Computed values

formula; symmetry; case; method; remark; computed band gap [eV]; observed
Cd2Cs2F7; No. 12; -; HSE06; -; 0.18; -
ZrRb2F6; No. 63; -; r2SCAN; -; 6.59; -
SrTe2; No. 140; -; HSE06; -; 0.91; -
moganite (SiO2); -; -; HSE06; -; 7.77; SiO2 (phase not stated): band gap = 9.0 eV (300 K)
Sr2ErCu2GaO7; Ima2; -; r2SCAN+U; 4f levels left out; 1.26; -
In5P2As2Sb; No. 8; +0.8% [100] uniaxial strain; HSE06; -; 0.40; -
Cu4Cs4Te3Se; No. 8; -4.5% [100] uniaxial strain; PBEsol+D3; -; 1.57; -
NiPdGe2; No. 26; -; HSE06; -; 0.00; -
Ba2ZnF6; I4/mmm; -2% biaxial strain in the (110) plane; HSE06; -; 7.21; -
HgCs2Br2F2; No. 139; -; HSE06; -; 3.38; -
CrCeNa2F8; No. 2; -; HSE06; -; 3.53; -
IrCoGe2Si2; No. 166; -; LDA; -; 0.00; -
C4Br2F6Te; C2/c; at 6 GPa; r2SCAN+rVV10; -; 2.30; -
Ca2Ni3GaGe4; P-4m2; -; r2SCAN; -; 0.00; -
ZnMg5O6; No. 155; (0001) in-plane biaxial strain of +0.5%; HSE06; -; 4.35; -
KTlFeCl5; C2/c; -; HSE06; -; 2.73; -
FeSbAs; No. 14; -; r2SCAN; -; 0.00; -
Ti2RuNi2Si5; P4mm; -; r2SCAN+rVV10; -; 0.00; -
36H-SiC; P3m1; -; HSE06; -; 2.72; SiC (α, P63mc): band gap = 3.02 eV (indirect)
NaCSO3Cl3·H2O; No. 14; -; HSE06; -; 6.28; -
AuRb4HCl2; No. 10; lattice parameters set to Cs4AuHCl2 values; r2SCAN; -; 2.54; -
SnSbO2Cl; No. 107; -; HSE06+D3; -; 2.10; -
CaSn4Te5; I4/m; -; r2SCAN; -; 0.77; -
TbLuBr3; C2/m; -; r2SCAN+rVV10; 4f levels left out; 0.86; -
ScTbO3; No. 62; -; GW (G0W0@r2SCAN); 4f levels left out; 7.16; ScTbO3 (Pnma): band gap = 5.61 eV (film, ellipsometry)
CuSbTe; No. 198; -; HSE06; -; 0.00; -
Y4IrTe; Pnma; -; r2SCAN; -; 0.00; -
4H-Ag; -; (11-20)-oriented surface, slab thickness = 4.3 Å; HSE03; -; 0.00; bulk Ag (Fm-3m): band gap = 0 eV (a metal, no gap)
HfSnS4; P2/m; -; PBEsol0; -; 1.47; -
TiZrHf4N4O6; No. 8; at 2 gigapascals; HSE06; -; 3.44; -
Li6MnBr8; Fm-3m; -; HSE06; -; 5.00; -
GaAu4Ba; No. 12; -; r2SCAN; -; 0.00; -